HSE06 hybrid DFT run on tetragonal HgAl2Po4 (I-4), +2% biaxial strain in the (001) plane finished: calculated bandgap = 0.83 eV
r2SCAN meta-GGA run on As4SiS8 (F-43m), at 2 GPa finished: minimum optical phonon frequency ω_min at the Γ point (imaginary modes negative) = 52.62 1/cm, mean electronic dielectric constant ε∞ = 10.30, zero-frequency electronic refractive index (directional average) = 3.210, optical birefringence (extraordinary minus ordinary) = 0.000
PET-MAD-S 1.6 (machine-learned potential) run on Y2Sc2BiS3 (Cmmm) (remark: without LO-TO splitting) finished: ω_max(Γ) = 318 1/cm
r2SCAN meta-GGA run on CaPdAg4 (F-43m) finished: DOS at the Fermi level = 0.26 per eV per atom
r2SCAN meta-GGA run on monoclinic Na3Hg2IrO6 (C2/m) finished: calculated SOC-corrected band gap = 0.00 eV
r2SCAN+rVV10 run on monoclinic C9H15GdO12 (Cc) finished: K0 = 44 GPa
r2SCAN meta-GGA run on tetragonal VMnRuGa (P4mm) finished: average on-site plus induced spin moment μs per V = 1.15 Bohr magnetons, average on-site plus induced spin moment μs per Mn = 3.22 Bohr magnetons
r2SCAN+rVV10 run on monoclinic C4H8Cl2NpO3(11-1) surface (C2/c), terminated by Cl (out of HCl), with H, H (out of HCl) and H beneath finished: perpendicular relaxation of the outermost chlorine atoms away from the slab's central plane = -0.63 Å
r2SCAN+U run on trigonal Ba3MnRu2O9 (P-3m1), at 600 K finished: cubic anharmonic force as a percentage of the harmonic force at classical thermal displacements = 24, percentage contribution of four-phonon processes to the scattering of heat-carrying phonons = 13, 100 × κC/(κP + κC) = 22
HSE06 + spin-orbit coupling run on rhombohedral K3AuSe2 (R-3c), electrons in the conduction band finished: Seebeck coefficient at room temperature and a carrier concentration of 1e+18 cm⁻³ = -409 μV/K, Seebeck coefficient at room temperature and a carrier concentration of 1e+19 cm⁻³ = -218 μV/K, Seebeck coefficient at room temperature and a carrier concentration of 1e+20 cm⁻³ = -71 μV/K
HSE06 hybrid DFT run on tetragonal Y2TaNbSn2 (P-4m2), +1.5% shear strain between [110] and [001] finished: calculated bandgap = 0.00 eV
r2SCAN meta-GGA run on orthorhombic Mg6GaSn2 (Immm) finished: imaginary part of the interband dielectric function at 3 eV = 25, imaginary part of the interband dielectric function at 5 eV = 4.1
rev-vdW-DF2 run on orthorhombic PdBi (Pmma) finished: V/N = 22.8 Å^3/atom; vs experimental value: PdBi (P63/mmc): volume 22.04 Å³/atom (diffraction)
r2SCAN meta-GGA run on CsCl-type LiHg finished: ΔEf = -0.38 eV per atom; vs experimental value: formation enthalpy -20.8 kcal/mol, or -0.451 eV/atom
r2SCAN meta-GGA run on monoclinic Y2Cu2O5 (C2/m) finished: electron effective mass along b = 1.7 m_0, electron effective mass along a direction 10° from the reciprocal axis c* = 13 m_0, me* (10° from [100]) = 34 m_0
r2SCAN+rVV10 run on rhombohedral Ba8RhP3I4 (R-3m) finished: energy above the ground-state hull = 0.0 meV/atom, crystal binding energy relative to isolated atoms = 4.03 eV per atom, volumetric mass density = 4.78 g/cm^3, formation energy E_f calculated with spin–orbit coupling (SOC) = -1.522 eV per atom